First-principles data

r2SCAN meta-GGA gives CsLaIr4Ge2Si2 (space group P4mm, no. 99) a volume of 21.6 Å³ per atom.

r2SCAN+U gives SrNi3O6 (space group C2/m, no. 12) a volume of 12.1 Å³ per atom.

rVV10 predicts that C20H16Br4FeS8Se8 (space group P-1, no. 2) (+1% uniaxial strain along [010]) has a volume of 15.7 Å³ per atom.

r2SCAN meta-GGA predicts that ZrIn2Al (space group P4/mmm, no. 123) has a volume of 20.6 Å³ per atom.

DFT (PBEsol) predicts that Ca2ScNbO6 (space group Fm-3m, no. 225) has a volume of 12.7 Å³ per atom.

MACE-MPA-0 (machine-learned potential) gives Cd2GeSe4 (space group P1, no. 1) a volume of 29.3 Å³ per atom.

HSE06 hybrid DFT gives MgSc2Se4 (space group P-42m, no. 111) a volume of 29.5 Å³ per atom.

DFT (PBEsol) predicts that ordered Ba0.5Ca0.5ZnGe (space group P-3m1, no. 164) has a volume of 23.5 Å³ per atom.

r2SCAN+rVV10 gives ordered Cs0.5K0.5BBr4 (space group P-3, no. 147) a volume of 31.2 Å³ per atom.

r2SCAN meta-GGA predicts that Mg2CdHgSe4 (space group I-42m) has a volume of 27.7 Å³ per atom.

r2SCAN meta-GGA gives BaSr2Zn (space group I4/mmm, no. 139) a volume of 44.2 Å³ per atom.

r2SCAN meta-GGA gives CaCuPH (space group P6_3mc, no. 186) a volume of 15.6 Å³ per atom.

HISS predicts that ordered Hf0.5Zr1.5MoSi2 (space group Amm2, no. 38) has a volume of 16.7 Å³ per atom.

r2SCAN meta-GGA gives Zr3Al2N (space group P4_132, no. 213) a volume of 16.8 Å³ per atom.

rMS-RPBEl predicts that AgSn2Te3 (space group Immm) has a volume of 28.8 Å³ per atom.

r2SCAN meta-GGA gives ordered In0.8Ga0.2P0.6As0.4 (space group Imm2, no. 44) a volume of 25.6 Å³ per atom.

r2SCAN meta-GGA predicts that Sc3O (space group R-3c, no. 167) has a volume of 17.7 Å³ per atom.

MACE-MPA-0+D3(BJ) (machine-learned potential) gives Ge4RuP4 (space group P1, no. 1) (-0.75% uniaxial strain along [100]) a volume of 17.9 Å³ per atom.

r2SCAN+rVV10 gives Ti5Te4 (space group I4/m, no. 87) a volume of 22.4 Å³ per atom. As measured, Ti5Te4 (I4/m) has a volume of 21.65 Å³/atom (diffraction).

MACE-MPA-0 (machine-learned potential) predicts that LiZrPdIn (space group P-43m, no. 215) has a volume of 17.8 Å³ per atom.

SevenNet-l3i5+D3(BJ) (machine-learned potential) gives rhombohedral Bi2Te3 (space group R-3m, no. 166) (+3% uniaxial strain along [11-20]) a volume of 33.8 Å³ per atom. In experiments on unstrained Bi2Te3 (R-3m), the volume is 33.87 Å³/atom (diffraction).

r2SCAN meta-GGA predicts that TmPd2Si2 (space group I4/mmm, no. 139) has a volume of 16.6 Å³ per atom.

TPSS gives SnGe2O6 (space group P-31m) a volume of 10.5 Å³ per atom.

r2SCAN meta-GGA predicts that Re2P (space group Pnma) has a volume of 13.6 Å³ per atom. In the lab, Re2P (Pnma) shows a volume of 13.62 Å³/atom (diffraction).

r2SCAN meta-GGA gives Y2PdPt9 (space group P4/mmm, no. 123) a volume of 16.5 Å³ per atom.

r2SCAN meta-GGA gives Zr3InB (space group Pm-3m, no. 221) a volume of 20.2 Å³ per atom.

DFT (PBEsol) predicts that Y2ZrZn (space group P4mm) has a volume of 24.1 Å³ per atom.

DFT (PBEsol) predicts that PbHfO3 (space group P2_1/m, no. 11) has a volume of 14.8 Å³ per atom. In experiments on PbHfO3 (Pbam), the volume is 13.97 Å³/atom (diffraction).

PET-OMat-S (machine-learned potential) predicts that Fe2Co5Ni (space group I4/mmm) has a volume of 11.0 Å³ per atom.

r2SCAN meta-GGA gives Y2Pt2Sn (space group P4/mbm, no. 127) a volume of 21.9 Å³ per atom.

r2SCAN meta-GGA gives MnPd3Cu4 (space group R-3m, no. 166) a volume of 13.3 Å³ per atom.

r2SCAN meta-GGA predicts that PtIr7N16 (space group P1, no. 1) has a volume of 9.2 Å³ per atom.